First-principles data

TiMnFe4 (P3m1); r²SCAN; maximum magnetic moment on an individual atom: 3.37 Bohr magnetons; magnetic polarization J: 1.80 T; abs((N_↑ − N_↓)/(N_↑ + N_↓)) at E_F: 55 %; energy of the lowest non-ferromagnetic order relative to the ferromagnetic state: 74 meV per magnetic atom
Tl3MnO6 (R-3); r²SCAN; maximum magnetic moment on an individual atom: 3.44 Bohr magnetons; magnetic polarization J: 0.06 T; abs((N_↑ − N_↓)/(N_↑ + N_↓)) at E_F: 72 %; energy of the lowest non-ferromagnetic order relative to the ferromagnetic state: -52 meV per magnetic atom
Hf2NiAl3 (P63/mmc); r²SCAN (remark: the magnetic order is undecided); maximum magnetic moment on an individual atom: 0.34 Bohr magnetons; magnetic polarization J: 0.16 T; abs((N_↑ − N_↓)/(N_↑ + N_↓)) at E_F: 24 %; energy of the lowest non-ferromagnetic order relative to the ferromagnetic state: 2 meV per magnetic atom
Bi6RuO12 (P-1); r²SCAN; maximum magnetic moment on an individual atom: 1.06 Bohr magnetons; magnetic polarization J: 0.00 T; abs((N_↑ − N_↓)/(N_↑ + N_↓)) at E_F: 0.00 %; energy of the lowest non-ferromagnetic order relative to the ferromagnetic state: -5 meV per magnetic atom
Li3FeN2 (Ibam); r²SCAN; maximum magnetic moment on an individual atom: 2.97 Bohr magnetons; magnetic polarization J: 0.00 T; energy of the lowest non-ferromagnetic order relative to the ferromagnetic state: -747 meV per magnetic atom
2H-barium manganite (P63/mmc); r²SCAN; maximum magnetic moment on an individual atom: 2.39 Bohr magnetons; magnetic polarization J: 0.00 T; energy of the lowest non-ferromagnetic order relative to the ferromagnetic state: -159.8 meV per magnetic atom; vs observed: ordered moment 1.31 μB (for Mn, 1.7 K, neutron powder diffraction)
FeCo2Al3 (P4/mmm); r²SCAN; maximum magnetic moment on an individual atom: 2.07 Bohr magnetons; magnetic polarization J: 0.00 T; abs((N_↑ − N_↓)/(N_↑ + N_↓)) at E_F: 0.00 %; energy of the lowest non-ferromagnetic order relative to the ferromagnetic state: -19 meV per magnetic atom
LuFe10Si2 (Immm); r²SCAN; maximum magnetic moment on an individual atom: 2.83 Bohr magnetons; magnetic polarization J: 1.69 T; abs((N_↑ − N_↓)/(N_↑ + N_↓)) at E_F: 24 %; energy of the lowest non-ferromagnetic order relative to the ferromagnetic state: 161 meV per magnetic atom